DFT results

At the DFT-PBEsol level, the (100) surface of ZrO2 in P42/nmc (10.8 Å film) shows an E_surf of 1.18 J/m². In the lab, ZrO2 (tetragonal, P42/nmc) shows a mean surface energy of 0.9 J/m² (powder, nanostructure, surface enthalpy, nanocrystalline, area from XRD crystallite size, oxide melt solution calorimetry).

At the DFT (r2SCAN) level, the (001) surface of Mo2N in I41/amd shows an E_surf of 1.96 J/m².

According to DFT (r2SCAN), K3P in P63/mmc has a V/N of 34.9 A^3/atom.

According to HSE06@PBE, wurtzite GaP (112̄0) in P6₃mc (3.8-Å-thick slab) has a theoretical minimum direct band gap of 2.764 eV. In experiments on GaP (P63mc), the band gap is 2.19 eV (nanostructure, film, 10 K, photoluminescence excitation).

According to r2SCAN+rVV10, ordered ZrNI₀.₅Cl₀.₅ in R3m (remark: or more) has a largest principal value of the conduction-band effective mass tensor of 50 m0 and a maximum eigenvalue of the hole effective-mass tensor of 50 m0.

At the DFT (r2SCAN) level, LuBaRbF₆ in P312 shows a mass density of 4.59 g/cm3, a signed distance to the hull of all other phases (positive above) of 111 meV/atom and an E_coh of 5.30 eV atom⁻¹.

According to DFT-PBEsol, B3 BeTe (-2% uniaxial strain parallel to [111]) has a Hill-averaged Poisson ratio of 0.232, a polycrystalline longitudinal sound velocity of 4.801 km/s, an aggregate shear-wave velocity VS of 2.838 km/s and a θD from elastic constants of 335.2 K.

According to DFT (r2SCAN), SrRu2As2 in I4/mmm has a V/N of 19.9 A^3/atom.

According to r2SCAN+U, Mn₂F₅ in Immm has a maximum local magnetic moment of 4.12 μ_B, a saturation magnetic polarisation Js of 0.00 T and a magnetic energy difference ΔE = E_other − EFM (lowest-energy other order) of -3 meV per magnetic atom.

At the DFT (r2SCAN) level, β-Li₃Sb (external pressure of 4.5 GPa) shows a V/N of 15.6 A^3/atom. Measurements on Li3Sb (Fm-3m) at ambient pressure find a volume of 17.64 Å³/atom (diffraction).

According to r2SCAN+rVV10, Ca2(CN2)Te in C2/m has a mass density of 3.39 g/cm3, a signed distance to the hull of all other phases (positive above) of 41 meV/atom and an E_coh of 5.34 eV atom⁻¹.

At the r2SCAN, of the electrons alone, at long wavelengths level, tetragonal InTlSe₂ in I4/mcm shows a double refraction of 0.151 and an optical refractive index of 2.905. When InTlSe2 (I4/mcm) is measured, the refractive index is 2.99 (at 1150 nm, in the basal plane, Sellmeier fit to earlier ellipsometry data).

At the DFT (r2SCAN) level, ZrNpLi₄N₄ in P3̄m1 shows a V/N of 10.9 A^3/atom.

According to DFT-PBEsol, AlIn₂PAs₂ in I4̄m2 has a bulk elastic modulus of 65 GPa.

According to r2SCAN+U+rVV10, Mn₃Li₅O₈ in C2/m has a theoretical Eg of 0.91 eV.

At the DFT-PBE level, GdCsSe₂ in R3̄m shows a mass density of 5.51 g/cm3, a signed distance to the hull of all other phases (positive above) of -77 meV/atom and an E_coh of 4.15 eV atom⁻¹.